Calculated properties

* HAlO2 (space group Pmn21), +3% biaxial strain in the (001) plane: MACE-MPA-0 (machine-learned potential) average volume per atom 7.7 Å^3/atom [measured: unstrained HAlO2 (Pmn21): volume = 7.05 Å³/atom (diffraction)]
* cadmium(II) chloride (space group No. 166), two-dimensional crystal, 2 layers: PBE+D3(BJ) (remark: doubtful) hole eff. mass (directional harmonic avg.) 1.162 m_e
* yttrium oxybromide (space group No. 129): vdW-DF3-opt2 enthalpy of formation -3.10 eV per atom
* ThPtGa (space group No. 189): r2SCAN meta-GGA volumetric mass density 12.94 g/cm³, energy relative to the most stable decomposition products -42 meV/atom, E_coh 5.96 eV per atom, DOS at the Fermi level 0.35 per eV per atom
* Na2PbMgO4 (space group No. 10): PBEsol, with polar phonons by Feynman's polaron Fröhlich polaron mass for electrons 0.385 m_e
* PdAu3 (100) surface (space group No. 12), 14.1 Å film: DFT (PBE) surface energy 0.91 J m-2
* Li3Al2H8(BH4) (space group No. 62): r2SCAN meta-GGA optical dielectric constant calculated with r2SCAN 2.31
* AlB3N4 (space group No. 215): DFT (PBEsol) hole eff. mass (directional harmonic avg.) 0.647 m_e